DFT results

When V$_\text{Zn}$ in Cd$_{4}$ZnS$_{5}$ (R3m) is calculated with r2SCAN with HSE06 band edges (remark: further charges may be stable), the emission linewidth at 300 K for electron capture by the -1 charge state is 0.39 eV.
When Na$_\text{Ca}$–O$_\text{F}$ in CaF$_{2}$ (Fm-3m) is calculated with HSE06 (remark: the host may rearrange around Na_Ca–O_F(+1)), the μ$_{spin}$(q = +1) is 1 Bohr magnetons.
When I$_\text{Se}$ in CsGaSe$_{3}$ (P2$_{1}$/c) (4e Wyckoff site, (x, y, z) = (0.5, 0.67, 0.69)) is calculated with DD-RSH-CAM, the (+/-) level relative to the valence band maximum is 1.78 eV and the (+/-) level's depth below the conduction band minimum is 1.76 eV.
When CsCmNb2O7 (Pmc21) is calculated with HSE06, the calculated minimum direct energy gap is 3.67 eV and the bandgap calculated with spin–orbit coupling (SOC) is 3.20 eV.
We ran r2SCAN on CoZn$_{2}$Si (P6$_{3}$/mmc) and found that its bare intraband plasma frequency ħω_p is 5.18 eV, its minimum unscreened ħω_p over polarizations is 2.51 eV, its ħω of the lowest plasmon is 17.56 eV, its total solar absorptance of an opaque surface is 49 %, its visible transmittance T$_{vis}$ at a film thickness of 10 nm is 29 % and its energy width ΔE of the hyperbolic window is 0.29 eV.
When the (100) surface of TmPO4 (I41/amd) (ending in O over TmPO2, from the bulk band edges) is calculated with r2SCAN (remark: 4f levels left out), the surface ionisation energy is 8.12 eV.
We ran r2SCAN on Sc$_{3}$InN$_{2}$ (P6$_{3}$/mmc) and found that its formation energy per atom is -1.64 eV atom⁻¹.
We ran PBEsol on C$_\text{i}^{×}$ in Mg$_{3}$ZrPt$_{2}$ (Pmc2$_{1}$) (cell size N$_{atoms}$ = 24) and found that its DOS within ~0.4 eV of E$_{F}$ is 0.422 states/eV per atom.
We ran r2SCAN on TiFeGe (I4/mmm) and found that its CIE 1976 lightness is 77, its a* is -1, its CIELAB b* is 4 and its CIE 1976 a,b chroma is 4.
We ran r2SCAN on Fe$_{4}$Co$_{3}$ (R-3m) and found that its V/N is 11.4 Å3/atom.
When V$_\text{H}$ in Na$_{2}$PtH$_{6}$ (Fm-3m) (chemical potential limit: equilibrium with host decomposition phases) is calculated with r2SCAN with HSE06 band edges, the E$_{f}$(q = +1, E$_{F}$ = E$_{VBM}$) is -1.35 eV, the E$_{f}$(q = 0, E$_{F}$ = E$_{VBM}$) is 0.98 eV and the E$_{f}$(q = -1, E$_{F}$ = E$_{VBM}$) is 4.84 eV.
When K$_{5}$SnAs$_{3}$ (P2$_{1}$/c) is calculated with r2SCAN+rVV10, the V/N is 31.7 Å3/atom. Experiment gives K5SnAs3 (P21/c) a volume of 32.29 Å³/atom (293 K, diffraction).
We ran r2SCAN on Ti4SiB (P4/mcc) and found that its V/N is 14.0 Å3/atom.
We ran r2SCAN on CuAg8In2 (C2/m) and found that its ħω_p is 7.27 eV, its Fermi-surface rms average of v$_{F}$ is 11.7 ×10⁵ m/s, its electrical resistivity times electron MFP is 11.3 ×10⁻¹⁶ Ω m², its minimum plasma frequency is 6.94 eV, its ω$_{p}$,max is 7.47 eV and its ρλ along the most favorable axis is 10.8 ×10⁻¹⁶ Ω m².
When Zr2BeGe2SiSe (P4/nmm) is calculated with r2SCAN, the elastic shear modulus is 82 GPa and the elastic modulus is 200 GPa.
We ran r2SCAN0 on MgBr$_{2}$ (P-3m1) and found that its V/N is 27.8 Å3/atom.
When Ca$_{2}$In$_{3}$Ga (Pmm2) is calculated with r2SCAN, the In 5s orbital occupancy per atom is 1.1, the occupied In 5s band center relative to the Fermi level is -6.22 eV, the In 5p orbital occupancy per atom is 2.5, the occupied In 5p band center relative to the Fermi level is -2.72 eV, the Ga 4s orbital occupancy per atom is 1.2 and the occupied Ga 4s band center relative to the Fermi level is -6.73 eV.
When B3 MgSe is calculated with r2SCAN (remark: without LO-TO splitting), the ω$_{max}$(Γ) is 274 cm-1.
We ran r2SCAN on Pb2AuNpO8 (C2/m) and found that its saturation magnetization is 0.073 T and its electron spin polarisation at ε$_{F}$ is 8 %.
We ran r2SCAN+rVV10 on Tl$_{2}$USb$_{2}$S$_{6}$ (P-1) and found that its energy above hull (E$_{hull}$) is 44 meV atom⁻¹, its cohesive energy per atom is 3.91 eV atom⁻¹, its mass per unit volume is 5.76 g cm⁻³ and its SOC-corrected formation energy is -0.719 eV atom⁻¹.
When RbPdF$_{5}$ (Imma) is calculated with r2SCAN, the density-of-states mass of conduction electrons is 5.1 m_e, the conduction-band effective DOS at 300 K is 2.9e+20 cm⁻³, the energy difference between the first and second conduction bands is 1.90 eV, the hole effective mass is 4.8 m_e, the valence band DOS mass is 7.6 m_e and the valence band effective density of states N$_{v}$ at 300 K is 5.3e+20 cm⁻³.
We ran r2SCAN+D3(BJ) on BNH$_{2}$ (P4$_{3}$2$_{1}$2) (pressurized to 2 GPa) and found that its orientationally averaged effective hole mass (harmonic average) is 6.537 m_e.
We ran r2SCAN on K$_{2}$Cu$_{3}$AlTe$_{4}$ (C222) and found that its mass per unit volume is 5.00 g cm⁻³, its formation energy ΔE$_{cp}$ relative to the most competing phases is 34 meV atom⁻¹ and its cohesive energy per atom is 3.21 eV atom⁻¹.
We ran r2SCAN on MoPt$_{3}$Si$_{4}$ (Pnma) and found that its Mo 4d projected DOS at the Fermi level (states/eV per Mo atom) is 0.45, its Pt 5d projected DOS at the Fermi level (states/eV per Pt atom) is 0.14 and its Si 3p projected DOS at the Fermi level (states/eV per Si atom) is 0.12.
When CdSiAsP (I2$_{1}$2$_{1}$2$_{1}$) (temperature: 600 K) is calculated with r2SCAN, the 50% quantile of the κ$_{L}$-weighted phonon frequency distribution is 32 cm-1 and the 90% quantile of the κ$_{L}$-weighted phonon frequency distribution is 79 cm-1.
When Mn$_\text{Rh}$ in CaRhN (P4$_{2}$/mmc) (1-in-8 replacement) is calculated with HSE06, the DOS within ~0.4 eV of E$_{F}$ is 0.215 states/eV per atom, the spin polarization near the Fermi level is 1.34 %, the net spin magnetic moment per cell is 2.858 Bohr magnetons and the maximum local spin moment is 3.520 Bohr magnetons.
When rocksaline MgMoN$_{2}$ is calculated with r2SCANh, the calculated minimum direct energy gap is 2.35 eV, the bandgap calculated with spin–orbit coupling (SOC) is 1.28 eV, the mass per unit volume is 6.44 g cm⁻³ and the formation energy ΔE$_{cp}$ relative to the most competing phases is -228 meV atom⁻¹.
We ran r2SCAN+rVV10 on C$_{12}$H$_{10}$Cl$_{3}$N$_{2}$Sb (P-1) and found that its bulk/shear modulus ratio is 2.52, its longitudinal sound velocity v$_{L}$ is 3.68 km/s, its S-wave velocity V$_{S}$ is 1.87 km/s, its average sound velocity is 2.10 km/s, its characteristic Debye temperature Θ is 274 K and its minimum phonon thermal conductivity is 0.79 W/m-K.
When C6H3KN8O9 (P-1) is calculated with r2SCAN+rVV10, the energy above hull (E$_{hull}$) is 666 meV atom⁻¹, the cohesive energy per atom is 4.61 eV atom⁻¹ and the mass per unit volume is 2.07 g cm⁻³.
We ran r2SCAN+U on Fe$_{7}$W(PO$_{4}$)$_{12}$ (P1) and found that its P–O nearest-neighbor distance is 1.51 Å, its W–O nearest-neighbor distance is 1.89 Å and its Fe–O nearest-neighbor distance is 1.92 Å.
When FeAlB (Pmma) is calculated with r2SCAN, the mass per unit volume is 5.34 g cm⁻³.
We ran r2SCAN+U on Ba$_{2}$YFeO$_{5}$ (P2$_{1}$/c) and found that its largest atom-resolved magnetic moment is 3.72 Bohr magnetons, its saturation magnetization is 0.00 T and its energy advantage of parallel spin alignment over the best alternative arrangement is -3 meV per magnetic atom.